DFT results

With r²SCAN + SOC, we obtain for SrFeCuAs$_2$ (strontium iron copper arsenide) (space group I-4m2) a magnetic anisotropy ΔE of 0.019 meV per magnetic atom. With HSE06 + SOC, we obtain for AgAl$_5$Te$_8$ (silver aluminum telluride) (space group P-42m) a S$_a$ (undoped, 900 K) of -132 uV/K and an undoped c-axis Seebeck coefficient at 900 K of -991 uV/K. Calculations on a vacancy on the Ba sublattice (VBa) in BaPr$_2$Sc$_2$O$_7$ (barium praseodymium scandium oxide) (space group P4$_2$/mnm) with r²SCAN with HSE06 band edges (remark: further charges may be stable) yield a 300 K emission peak width (FWHM) for capture of a CBM electron by the -1 charge state of 0.65 eV. With MS0, we obtain for TiPS (space group Immm) a density of states within about 0.2 eV of the Fermi energy of 0.163 states/eV per atom. With DFT (r2SCAN), we obtain for YLaAl$_4$ intermetallic (space group F-43m) (on the lattice of YScAl4) a density of states within about 0.2 eV of the Fermi energy of 0.605 states/eV per atom. With r²SCAN+rVV10, we obtain for AgCoTe$_2$ (silver cobalt telluride) (space group R-3m) a reflectance dip wavelength of 500 nm and a reflectance at the dip minimum of 36 %. With DFT (r2SCAN), we obtain for La2Pt8Sb (space group Amm2) (remark: metallic, and in good metals electrons carry most of the heat) a K/μ of 3.75, a longitudinal sound velocity v$_L$ of 3.78 km s⁻¹, a S-wave velocity V$_S$ of 1.67 km s⁻¹, an average sound speed v$_{avg}$ of 1.89 km s⁻¹, a Θ$_D$ of 208 K and a minimum lattice contribution to the thermal conductivity of 0.54 W/(m·K). With hybrid DFT (HSE06), we obtain for RbF$_3$ (rubidium fluoride) (space group P2$_1$2$_1$2$_1$) a computed E$_g$ of 4.34 eV. With DFT (r2SCAN), we obtain for LuZr intermetallic (space group P-6m2) a maximum local magnetic moment of 0.03 Bohr magnetons, a saturation magnetization of 0.02 T and an absolute spin polarisation at the Fermi level of 9 %. With DFT (r2SCAN), we obtain for SnSi$_2$As$_4$ (space group P-42m) an abs(C$_Q$) for As of 70.1 MHz and an As NQR frequency ν$_{NQR}$ (highest line) of 35.0 MHz. Calculations on V$_2$Mn$_2$Fe$_2$GeSi (space group P-4m2) with DFT (r2SCAN) yield a plasma energy ħω_p of 0.78 eV, a Fermi-surface rms average of v$_F$ of 2.02 ×10⁵ m/s, an interconnect figure of merit ρλ of 180 ×10⁻¹⁶ Ω m², a ħω_p,min of 0.77 eV, a maximum plasma energy ħω_p of 0.80 eV and a ρ$_{0λ}$ along the best axis of 174 ×10⁻¹⁶ Ω m². With r²SCAN+U+rVV10, we obtain for NiMn$_2$O$_6$ (nickel manganese oxide) (space group C2/m) an elastic constant C$_{11}$ of 373 GPa, an elastic constant C$_{12}$ of 74.6 GPa, an elastic constant C$_{13}$ of 21.9 GPa, an elastic constant C$_{22}$ of 373 GPa, an elastic constant C$_{23}$ of 21.7 GPa and an elastic constant C$_{33}$ of 47.5 GPa. Calculations on PbSnSSe (space group R3m) (-0.8% uniaxial strain along [1-100]) with DFT (r2SCAN) yield a lattice parameter a of 4.215 angstrom, a lattice parameter c of 41.95 angstrom, a density of 6.706 g/cc, an average nearest-neighbor distance ⟨d$_{NN}$⟩ of 2.859 angstrom, a d$_{min}$(S–first shell) of 2.749 angstrom and a maximum first-shell S–neighbour separation r$_{max}$ of 3.144 angstrom. Calculations on a substitutional Mg impurity at the Ga site (MgGa) in CuBeGaSe$_3$ (copper beryllium gallium selenide) (space group Cm) (in the growth that favours it most) with r²SCAN with HSE06 band edges yield an E$_f$(q = 0, E$_F$ = E$_{VBM}$) of 0.57 eV and an E$_f$(q = -1, E$_F$ = E$_{VBM}$) of 0.69 eV. With ωB97X, we obtain for Na$_2$SiSeO$_6$ (space group R3) a computed minimum direct energy gap of 10.29 eV. With DFT-LDA, we obtain for zinc-blende SiGe (+0.5% biaxial strain in the (111) plane) a V/N of 21.4 A^3/atom. Calculations on La8AgSn2 (space group C2/m) with DFT (r2SCAN) yield a 5d orbital population per La atom (occupied states) of 2.3, a normalized first moment of the occupied La 5d projected density of states about E$_F$ of -1.24 eV, a 4f orbital population per La atom (occupied states) of 0.1, a normalized first moment of the occupied La 4f projected density of states about E$_F$ of -0.97 eV, a 4d orbital population per Ag atom (occupied states) of 9.7 and a normalized first moment of the occupied Ag 4d projected density of states about E$_F$ of -5.37 eV. With DFT (r2SCAN), we obtain for Ca$_2$NI (space group P6$_3$/mmc) (at 300 K) a κ$_{lat}$ of 4.2 W/(m·K), a k$_L$ (no isotope scattering) of 4.2 W/(m·K), a lattice thermal conductivity at a grain size of 100 nm of 3.0 W/(m·K), a lattice thermal diffusivity of 2.5 mm²/s, a ρc_v of 1.66 MJ/(m³ K) and a heat-capacity-weighted phonon–phonon linewidth in per cent of frequency of 3.4. Calculations on KCdP (potassium cadmium phosphide) (space group P-6m2) with DFT (PBEsol) yield a bulk modulus B of 33 GPa. Calculations on MoTcAlB$_2$ (molybdenum technetium aluminum boride) (space group Cmcm) (spin-orbit: if heavy) with DFT (r2SCAN) yield a lowest principal value of ρ$_e$-ph at 300 K from r2SCAN with any correction for spin-orbit interaction of 18.26 μΩ·cm, a resistivity along the most resistive direction divided by that along the least resistive (r²SCAN, any spin-orbit correction included) of 3.86, a Ziman resistivity ρ$_e$-ph at T = 77 K of 3.26 μΩ·cm, a relative increase in electron-phonon resistivity with temperature at 300 K in r²SCAN (spin-orbit correction included, if any) of 0.421 % per K, a Drude momentum relaxation time of electrons at 300 K in r2SCAN, with any spin-orbit coupling correction included of 15.5 fs and a ħω_p (r2SCAN, incl. any SOC correction) of 3.08 eV. Calculations on InBNP (space group P3m1) (at 5 GPa) with DFT (r2SCAN) yield a lowest zone-center optical phonon frequency (negative if imaginary) of 132.7 cm-1. Calculations on SbN$_2$H$_6$F$_5$ (space group Pnma) with r²SCAN+rVV10 yield a distance to the convex hull of 81 meV atom⁻¹, a crystal binding energy relative to isolated atoms of 3.58 eV per atom, a density of 3.39 g/cc and a heat of formation with spin-orbit effects included of -1.375 eV per atom. With LAK, we obtain for defect chalcopyrite CdIn$_2$Te$_4$ a lattice parameter a of 6.495 angstrom and a lattice parameter c of 12.846 angstrom. In experiments on it, a = 6.205, c = 12.4 Å (thiogallate). Calculations on a substitutional Mg impurity at the In site (MgIn) in YInF$_6$ (yttrium indium fluoride) (space group Fm-3m) with r²SCAN with HSE06 band edges (remark: further charges may be stable) yield a number of unpaired electrons in the 0 charge state of 1 and a number of unpaired electrons in the -1 charge state of 0.00. Calculations on Bi$_2$AsSe (space group R-3m) with r²SCAN+rVV10 yield a bulk modulus B of 68 GPa. Calculations on Co$_{10}$Ge$_3$O$_{16}$ (space group R-3m) with r²SCAN+U yield a Ge–O nearest-neighbor distance of 1.78 angstrom and a Co–O nearest-neighbor distance of 2.08 angstrom. With vdW-DF-cx, we obtain for B2 TiRu a formation energy of -0.79 eV per atom. Measurements on it find a formation enthalpy of -154 kJ/mol, or -0.798 eV per atom (by calorimetry). With r²SCAN + SOC, we obtain for Rh(NH$_3$)$_3$Cl$_3$ (space group P2$_1$/m) a spin splitting ΔE$_{VB}$ of 0.00 meV, a valence-band spin-splitting strength α$_v$ of 0.00 eV Å, a CB spin splitting of 0.00 meV and a conduction-band spin-splitting coefficient α of 0.00 eV Å. Calculations on La$_6$AuGe$_2$ (lanthanum gold germanide) (space group Immm) with DFT (r2SCAN) yield a saturation magnetization of 0.012 T and a spin polarization of the density of states at the Fermi level of -14 %. Calculations on ErBi$_2$O$_4$I (space group P4/mmm) with DFT (r2SCAN) yield an average on-site force constant of Er of 174 N/m, an average on-site force constant of Bi of 210 N/m, an average on-site force constant of O of 152 N/m and an average on-site force constant of I of 45 N/m. With DFT (r2SCAN), we obtain for Y3AuIn2 (space group P4/mmm) an elastic constant C$_{11}$ of 102 GPa, an elastic constant C$_{12}$ of 45.0 GPa, an elastic constant C$_{13}$ of 60.8 GPa, an elastic constant C$_{33}$ of 92.2 GPa, an elastic constant C$_{44}$ of 43.6 GPa and an elastic constant C$_{66}$ of 42.4 GPa. Calculations on Zn$_2$In$_2$F$_7$ (zinc indium fluoride) (space group C2/m) with DFT (r2SCAN) yield a bulk modulus B of 65 GPa.